{"compound": "scandium zinc gallium germanide (ScZnGaGe)", "space_group": "Pmmm", "method": "r2SCAN", "energy above hull [meV/atom]": 54, "cohesive energy [eV/atom]": 3.49, "states at Fermi level [per eV per atom]": 0.40, "unenhanced Sommerfeld coefficient [mJ/(mol K²)]": 3.80, "density [g/cm³]": 6.24}
{"compound": "amorphous Al57Hf43 oxynitride with 5% N", "method": "r2SCAN+rVV10", "remark": "a learned potential made the glass", "vibrational entropy at 300 K [k_B per atom]": 1.96, "zero-point energy [meV/atom]": 80.2}
{"compound": "B2 FeSi", "system": "external pressure of 3 GPa", "lab value": "FeSi (P213) at ambient pressure: linear thermal expansion coefficient = 15.7 10⁻⁶/K (polycrystal, 273 K, dilatometry), heat capacity = 48.18 J/(mol K) (single crystal, 297.99 K, adiabatic calorimetry), standard entropy = 44.7 J/(mol K) (298 K)", "method": "r2SCAN", "mean linear thermal expansion coefficient at 300 K [10⁻⁶/K]": 7.864, "mean Grüneisen parameter at 300 K": 1.972, "heat capacity at constant pressure at 300 K [J/(mol K)]": 41.74, "entropy at 298.15 K [J/(mol K)]": 35.90}
{"compound": "magnesium chromium nitride (Mg2CrN3)", "space_group": "C2/c", "method": "PBEsol+DMFT", "electronic heat capacity coefficient γ [mJ/(mol K²)]": 50.520}